Within hybrid DFT (HSE06), trigonal BaB3N3F2 (#147) is found to have a calculated min. direct gap of 6.04 eV and a calculated electronic band gap Eg with SOC included of 5.71 eV.
Within AM05, chalcopyrite ZnSiP2 is found to have a B0 of 91 GPa. As measured, ZnSiP2 (I-42d) has a bulk modulus of 97.5 GPa (powder).